Simulation summary

Task: estimate the HSE06 result for sodium metaaluminate (space group Cc).
Answer: average volume per atom 12 Å³/atom

Task: estimate the PBEsol result for CdHg4Te5 (space group R3m).
Answer: average volume per atom 34 Å³/atom

Q: What does r2SCAN+rVV10 give for Ag1 Co1 Te2 (space group R-3m)?
A: The average volume per atom is 24 Å³/atom.

When unstrained PbO2 (P42/mnm) is measured, the volume is 13.88 Å³/atom (diffraction).
Q: What does WC give for pyrite-type PbO2 (space group Pa-3) (-0.5% biaxial strain in the (001) plane)?
A: The average volume per atom is 13 Å³/atom.

Q: What does r2SCANh give for Mn1 Rb2 S4 Sn1 (space group I-42m)?
A: The average volume per atom is 27 Å³/atom.

In experiments on Ba2Cu(BO3)2 (Pnma), the volume is 14.30 Å³/atom (diffraction).
Q: What does r2SCAN give for Ba2Cu(BO3)2 (space group C2/m)?
A: The average volume per atom is 14 Å³/atom.

Q: What does HISS give for ScGa2Al3 (space group P-4m2)?
A: The average volume per atom is 18 Å³/atom.

Task: estimate the HSE06 result for Pd8Sn3 (space group C2/m) (+1.5% uniaxial strain along [100]).
Answer: average volume per atom 16 Å³/atom

Experiment gives CdTe (F-43m) a volume of 34.01 Å³/atom (diffraction).
Task: estimate the PBEsol result for zinc-blende CdTe (space group F-43m).
Answer: average volume per atom 34 Å³/atom

Q: What does HSE06 give for In1 La1 O1 (space group P4/nmm)?
A: The average volume per atom is 25 Å³/atom.

Task: estimate the r2SCAN result for Pd15 Sc1 Zn4 (space group P4/mmm).
Answer: average volume per atom 15 Å³/atom

Task: estimate the r2SCAN+rVV10 result for Zn2SbN3 (space group Imm2).
Answer: average volume per atom 13 Å³/atom

Task: estimate the r2SCAN result for ScZr2N (space group R3m).
Answer: average volume per atom 17 Å³/atom

Q: What does LDA give for Al2 Na5 (space group R-3m)?
A: The average volume per atom is 25 Å³/atom.

Task: estimate the rev-vdW-DF2 result for zinc hexathiohypodiphosphate (space group C2/m).
Answer: average volume per atom 20 Å³/atom

Task: estimate the r2SCAN+rVV10 result for Mn1 Pt1 Te4 (space group C2/m).
Answer: average volume per atom 26 Å³/atom